Calculated properties

| Crystal | Space group | Case | measured | Method | Remark | Result |
|---|---|---|---|---|---|---|
| Sc2BiS | R-3m | - | - | r2SCAN | - | formation energy from the elements -1.39 eV per atom |
| RbPbPS4 | Pnma | - | - | r2SCAN+rVV10 | - | number of 3p electrons per sulfur atom in filled states 4.7; centre of gravity of the occupied S 3p states with respect to the top of the valence band -1.98 eV |
| PdNi3 | R-3m | (10-10) surface, 5.9 Å film | - | SOGGA | - | density of electronic states g(E) within roughly 0.2 eV on either side of the Fermi level 1.728 states/eV per atom; spin polarization around the Fermi energy -74.80 %; maximum atom-resolved spin moment 0.827 Bohr magnetons |
| La4Rh3Zn | Pmm2 | - | - | r2SCAN | - | real part ε1 of the complex permittivity for 633 nm light 0.32; ε2 at 633 nm 22 |
| In3TaO7 | P-1 | - | - | r2SCAN | - | bulk modulus B 168 GPa |
| Mg2MoRu | P4mm | - | - | r2SCAN | - | shortest Mo–Ru distance 2.57 Å; shortest Mg–Ru distance 2.78 Å; shortest Mg–Mo distance 2.88 Å |
| ordered Zr0.875Ti0.125O2 | P1 | - | - | r2SCAN | - | formation energy from the elements -3.65 eV per atom |
| La3Ru3Ga | Cmcm | - | - | r2SCAN | - | ε2 at 3 eV excluding the intraband (Drude) term 17; ε2 at 5 eV excluding the intraband (Drude) term 7.3 |
| ilmenite-type TiSnO3 | R-3 | - | - | r2SCAN+rVV10 | - | formation energy from the elements -2.59 eV per atom |
| Sr2Pd6AlP | R-3m | - | - | r2SCAN | - | partial DOS of Sr 4d states at EF per eV and Sr atom 0.048; partial DOS of Pd 4d states at EF per eV and Pd atom 0.063; partial DOS of Al 3p states at EF per eV and Al atom 0.031; partial DOS of P 3p states at EF per eV and P atom 0.092 |
| Lu3Pd2 (001) surface | I4/mmm | - | - | r2SCAN+rVV10 | - | electron work function 3.72 eV |
| Ag2Cu | P3m1 | - | - | GAM | - | density of electronic states g(E) within roughly 0.4 eV on either side of the Fermi level 0.268 states/eV per atom |
| Ba2MgBiSb | Cmc21 | - | - | r2SCAN shifted to the HSE06 gap + spin-orbit coupling | - | computed absorption edge offset above Eg 0.21 eV; photon energy hν at the 10 per micron onset of direct absorption 1.73 eV; α_dir(589 nm) 23 per μm; photovoltaic efficiency limit of a 0.5 μm film from direct optical transitions 24.4 % |
| Ba2ZnBi2 | Ibam | Li-on-Zn substitution, at the defect's most favorable μ limit | - | r2SCAN+rVV10 with HSE06 band edges | - | formation energy ΔEf with the Fermi level at the center of the bandgap -0.10 eV |
| Sr2Ca2MnFe3O12 | Pm | - | - | HSE06 | - | largest absolute integrated magnetization in any Fe atomic sphere 3.55 Bohr magnetons; largest absolute integrated magnetization in any Mn atomic sphere 2.79 Bohr magnetons |
| Ca2ScGaSe5 | Cmc21 | - | - | r2SCAN shifted to the HSE06 gap | - | computed absorption edge offset above Eg 0.22 eV; photon energy hν at the 10 per micron onset of direct absorption 3.27 eV; α_dir(589 nm) 0.00 per μm; photovoltaic efficiency limit of a 0.5 μm film from direct optical transitions 12.1 % |
| Sr2Mg4SnGe3 | P-4m2 | - | - | r2SCAN | - | ε2 at 3 eV excluding the intraband (Drude) term 22; ε2 at 5 eV excluding the intraband (Drude) term 5.7 |
| Sc2TiAuO | P4/mmm | - | - | r2SCAN | - | mean imaginary part of the interband dielectric function from 800 to 2500 nm 27 |
| Ga3Sn | I4/mmm | - | - | r2SCAN | - | EFG Vzz (Sn) 7.83 ×10²¹ V/m²; (Vxx − Vyy)/Vzz at the Sn site 0.00 |
| WV3C4 | Pmm2 | - | - | PBEsol | without LO-TO splitting | top zone-centre optical mode 657 cm⁻¹ |
| TiAgCuAl | F-43m | - | - | AM05 | - | density of electronic states g(E) within roughly 0.4 eV on either side of the Fermi level 0.592 states/eV per atom |
| Gd3InO6 | R-3 | - | - | Boltzmann equation in r2SCAN | without scattering by spins | r2SCAN Boltzmann-transport lattice thermal conductivity anisotropy (highest/lowest direction) at 300 K 1.15; κ_lat along the lowest-conductivity axis (T = 300 K, BTE, r²SCAN) 9.68 W/m·K; mean phonon thermal conductivity at 300 K calculated with the r2SCAN functional 10.6 W/m·K |
| LaFeCuSi2 | I-4m2 | - | - | r2SCAN | - | mean Bader effective charge QB of La 1.49 e; mean Bader effective charge QB of Fe -0.02 e; mean Bader effective charge QB of Cu -0.32 e; mean Bader effective charge QB of Si -0.58 e |
| Y2Cr2C3 | C2/m | - | - | r2SCAN | - | EFG Vzz (Y) -8.17 ×10²¹ V/m²; (Vxx − Vyy)/Vzz at the Y site 0.61; EFG Vzz (Cr) 1.19 ×10²¹ V/m²; (Vxx − Vyy)/Vzz at the Cr site 0.25; Cr quadrupolar coupling constant CQ (absolute value) 4.31 MHz; maximum chromium nuclear quadrupole resonance (NQR) frequency 2.18 MHz |
| Ag3PS4(100) with a SrSi6N8(100) overlayer | - | - | - | r2SCAN+rVV10 | - | work of separation 0.94 J/m^2; closest atomic contact across the interface 2.11 Å; interfacial dipole 0.48 eV |
| WO3(001) with a HfTe3(001) overlayer | - | - | - | r2SCAN+rVV10 | this method failed a lab check: work of separation | work of separation 0.32 J/m^2 |
| SrCa2Pd7B2 | R-3m | - | - | r2SCAN | - | mean imaginary part of the interband dielectric function from 800 to 2500 nm 40 |
| Mn4BiSb3 | Pmm2 | - | - | r2SCAN | - | computed fundamental gap including spin–orbit effects 0.00 eV |
| AlAsO4 | I-4 | (001) in-plane biaxial strain of +2% | unstrained AlAsO4 (P3121): volume = 13.61 Å³/atom (173 K, diffraction) | PBEsol | - | volume per atom 16.9 Å³ per atom |
| Ca3MnN3 | Cmcm | - | - | r2SCAN | - | constant-volume specific heat capacity at 298 K 0.646 J/g·K |
| ZnGaAsS | R3m | p-type carriers | - | HSE06 + spin-orbit coupling | - | Seebeck coefficient α for a doping density of 1e+18/cm³ at 900 K 591 μV K⁻¹; Seebeck coefficient α for a doping density of 1e+19/cm³ at 900 K 396 μV K⁻¹; Seebeck coefficient α for a doping density of 1e+20/cm³ at 900 K 220 μV K⁻¹; Seebeck coefficient α for a doping density of 1e+21/cm³ at 900 K 89 μV K⁻¹ |
| C18H30O2 | P-1 | - | - | r2SCAN+rVV10 shifted to the HSE06 gap | - | static index of refraction (electronic only) 1.66; electronic contribution to the dielectric constant 2.76; refractive index at 589 nm 1.69; long-wavelength refractive-index anisotropy 0.173; Δn at 589 nm 0.197; V-number 32 |